{"formula": "monoclinic ZnAsS₃", "sg": "C2/m", "xc": "PET-MAD-S 1.6+D3(BJ) (machine-learned potential)", "wavenumber of the lowest-lying optical phonon at the Brillouin zone centre (negative if imaginary) [cm-1]": 49.32}
{"formula": "monoclinic La₂NiFeO₆", "sg": "C2/m", "xc": "r2SCAN+U", "E_f [eV per atom]": -2.7}
{"formula": "Sm2Mo3O12", "sg": "C2/c", "xc": "r²SCAN", "electron effective mass m* [m0]": 3.10}
{"formula": "orthorhombic NaMg₂TiF₈", "sg": "Cmmm", "xc": "r2SCAN+U", "valence-band effective DOS at 300 K [cm⁻³]": 9.4e+20}
{"formula": "Ti5GeSb2", "sg": "I4/mcm", "case": "(101) surface, ending in Ti over Sb", "xc": "r²SCAN", "surface formation energy [J/m²]": 1.5}
{"formula": "cubic Fe₂RuGa", "sg": "F4̄3m", "xc": "r²SCAN", "DOS at the Fermi level [per eV per atom]": 0.57}
{"formula": "monoclinic ordered Sn₀.₅Ge₀.₅PO₄", "sg": "C2/m", "xc": "r²SCAN", "calculated electronic band gap [eV]": 4.4}
{"formula": "α-Cr₂O₃", "xc": "HSE06", "max abs(m) in Cr atomic spheres [μB]": 2.43, "observed": "ordered moment = 2.48 μB (for Cr, spherical neutron polarimetry)"}
{"formula": "WPtRh", "sg": "I4mm", "xc": "PBEsol", "in-plane ρ_0 × λ (⊥ c) [10⁻¹⁶ Ω m²]": 5.296, "out-of-plane (c-axis) ρλ product [10⁻¹⁶ Ω m²]": 20.09, "Poisson's ratio (Voigt–Reuss–Hill average)": 0.292, "polycrystalline P-wave velocity [km/s]": 5.132, "polycrystalline shear wave velocity [km/s]": 2.779, "Θ_D (elastic) [K]": 377.3}
{"formula": "Sc6Ru5Ge", "sg": "Immm", "case": "(001) surface, 6.7 Å film", "xc": "HSE06", "work function φ [eV]": 4.1}
{"formula": "Y8Ge3AsS4", "sg": "R-3m", "xc": "r²SCAN", "L* (CIELAB colour)": 65, "CIELAB a*": 1, "b* value": 3, "CIELAB chroma C*": 3}
{"formula": "cubic KIrCl₆", "sg": "F4̄3m", "xc": "r2SCAN+rVV10", "log-log slope of magnetic moment versus volume": 0.06, "bulk modulus B [GPa]": 17.1}
{"formula": "orthorhombic Fe₄Ni₅", "sg": "Immm", "xc": "r²SCAN", "E_f [eV per atom]": 0.0}
{"formula": "UPtAl", "sg": "P-62m", "xc": "HSE06", "remark": "doubtful: it includes the strain energy of another functional's geometry", "E_f [eV per atom]": -1.1}
{"formula": "tetragonal Na₅Co₂S₄Br", "sg": "I4mm", "xc": "r²SCAN", "electron effective mass m* [m0]": 11.00}
{"formula": "hexagonal FeAl₆Ge₂", "sg": "P6̄2m", "xc": "r2SCAN + SOC", "Fe orbital moment for magnetization along the c axis [μB]": 0.014, "m_orb(Fe) for M ∥ a [μB]": 0.022}
{"formula": "tetragonal YSi₃", "sg": "I4/mmm", "case": "calculated at 600 K", "xc": "r²SCAN", "third-order anharmonic force in classically sampled thermal configurations as a percent of the harmonic force": 29, "four-phonon scattering as a percentage of all scattering of heat-carrying phonons": 12, "100 × κ_C/(κ_P + κ_C)": 19}
{"formula": "spinel Y₂ZnS₄", "xc": "HSE06 + SOC", "intrinsic Seebeck coefficient at 900 K [uV/K]": -527}
{"formula": "tetragonal Y₂Cu₄Pb₅", "sg": "I4/mmm", "xc": "PBEsol", "calculated electronic band gap [eV]": 0.0}
{"formula": "Ti4MnFe", "sg": "P4/mmm", "xc": "r²SCAN", "ε_2 at 3 eV excluding the intraband (Drude) term": 23, "ε_2 at 5 eV excluding the intraband (Drude) term": 8.7}
{"formula": "(1 1 1) tetragonal Pd₉ZnSb₂ surface", "sg": "P4/mmm", "xc": "PBEsol", "surface formation energy [J/m²]": 1.6}
{"formula": "rhombohedral ordered LiTa₀.₂₅Nb₀.₇₅O₃", "sg": "R3", "case": "point defect Li_Ta", "xc": "r2SCAN with HSE06 band edges", "(+/0) defect level above the top of the valence band [eV]": 1.80, "donor ionization energy (+/0) [eV]": 3.24, "(0/4-) defect level above the top of the valence band [eV]": 2.05, "(0/4-) defect level below the bottom of the conduction band [eV]": 2.99}
{"formula": "cubic SrCaPtCu", "sg": "F4̄3m", "case": "cell parameters taken from SrCaPtAu", "xc": "BLYP", "N(E) within ~0.2 eV of E_F [states/eV per atom]": 0.538, "average Fermi velocity [10⁵ m/s]": 5.870}
{"formula": "monoclinic K₃Cu₃Ta₂S₈", "sg": "C2/c", "xc": "r2SCAN+rVV10", "minimum tantalum–sulfur bond distance d_min [Å]": 2.26, "minimum copper–sulfur bond distance d_min [Å]": 2.32, "minimum potassium–sulfur bond distance d_min [Å]": 3.17}